| compound | space group | case | observed | theory | volume per atom [Å^3/atom] |
|---|---|---|---|---|---|
| cubic LiNaSe | #216 | - | - | DFT (PBEsol) | 22.1 |
| cuprite-type Ag₂O | - | pressurized to 12 GPa | Ag2O (Pn-3m) at ambient pressure: volume 17.98 Å³/atom (diffraction) | SevenNet-0 (machine-learned potential) | 16.6 |
| delta-AuSn | P63/mmc | +2% biaxial strain in the (11-20) plane | unstrained AuSn (P63/mmc): volume 22.35 Å³/atom (diffraction) | PET-OMAD-S (machine-learned potential) | 22.8 |
| Sr2NiIr3 | P63/mmc | - | - | r2SCAN meta-GGA | 18.6 |
| rhombohedral H₇Mg₂Rh | #166 | - | - | r2SCAN meta-GGA | 10.0 |
| orthorhombic CoRb₂Te₂ | #72 | - | - | r²SCAN+rVV10 | 37.2 |
| TbCuGe | P63mc | - | - | r2SCAN meta-GGA | 19.1 |
| stishovite (O₂Si) | #136 | - | volume 7.77 Å³/atom (diffraction) | MACE-MPA-0+D3(BJ) (machine-learned potential) | 8.0 |